Computed values

orthorhombic CSiSn (space group Imm2) / hybrid DFT (HSE06) / volume 17 Å³ per atom
hexagonal LaNiSb (space group P6$_{3}$/mmc) / DFT (r2SCAN) / volume 24 Å³ per atom
tetragonal Pb$_{4}$Se$_{3}$SnTe$_{2}$ (space group I4mm), -2% biaxial strain in the (001) plane / hybrid DFT (HSE06) / volume 30 Å³ per atom
cubic Au$_{6}$BSn$_{2}$ (space group Fm$\bar{3}$m) / PET-OMat-S (machine-learned potential) / volume 19 Å³ per atom
triclinic AgNiO$_{8}$S$_{2}$ (space group P$\bar{1}$) / DFT (r2SCAN) / volume 12 Å³ per atom
rhombohedral Ca$_{3}$GeN$_{3}$ (space group R$\bar{3}$) / DFT (r2SCAN) / volume 16 Å³ per atom
tetragonal CuZr$_{2}$ (space group I4/mcm) / DFT (r2SCAN) / volume 19 Å³ per atom; vs measured: CuZr2 (I4/mmm): volume = 19.33 Å³/atom (diffraction)
orthorhombic CGe$_{3}$Pb$_{2}$Si$_{2}$ (space group Cmm2) / PET-OMAD-S (machine-learned potential) / volume 23 Å³ per atom
trigonal AsLi (space group P3$_{2}$21) / DFT (r2SCAN) / volume 18 Å³ per atom; vs measured: AsLi (P21/c): volume = 18.01 Å³/atom (diffraction)
triclinic V$_{2}$O$_{5}$·H$_{2}$O (space group P1) / r2SCAN+D4 / volume 10 Å³ per atom
tetragonal CaCoSb$_{2}$ (space group P4/nmm) / DFT (r2SCAN) (remark: doubtful) / volume 23 Å³ per atom
CaNi4Zn (space group Cmmm) / DFT (r2SCAN) / volume 14 Å³ per atom
schafarzikite (FeO$_{4}$Sb$_{2}$) / hybrid DFT (HSE06) / volume 16 Å³ per atom; vs measured: volume = 15.58 Å³/atom (diffraction)
tetragonal Al$_{2}$MnNi$_{3}$ (space group P4/mmm) / DFT (PBEsol) / volume 12 Å³ per atom
tetragonal Al$_{3}$Os$_{4}$Si (space group P4/mmm) / PET-OMat-S (machine-learned potential) / volume 14 Å³ per atom
Sc2ZrNiIr2Al3 (space group Amm2) / DFT (r2SCAN) / volume 17 Å³ per atom
cubic Bi$_{2}$Rb (space group Fd$\bar{3}$m) / WC / volume 36 Å³ per atom
triclinic Co$_{2}$Hf$_{4}$NiPt (space group P$\bar{1}$), 2 + 2 superlattice / DFT (r2SCAN) / volume 16 Å³ per atom
tetragonal CuSnY (space group P4/nmm) / r2SCAN-L / volume 22 Å³ per atom
rhombohedral CaCoGdNi$_{3}$ (space group R3m) / DFT (r2SCAN) / volume 15 Å³ per atom
orthorhombic Cr$_{2}$FeIr (space group Immm) / DFT (r2SCAN) / volume 13 Å³ per atom
monoclinic MoO$_{8}$SrV$_{2}$ (space group C2/m), -0.75% biaxial strain in the (010) plane / DFT (r2SCAN) / volume 15 Å³ per atom
cubic NPtV$_{3}$ (space group Pm$\bar{3}$m) / DFT (r2SCAN) / volume 12 Å³ per atom
monoclinic I$_{3}$OSc$_{2}$ (space group C2/m) / r2SCAN+rVV10 / volume 29 Å³ per atom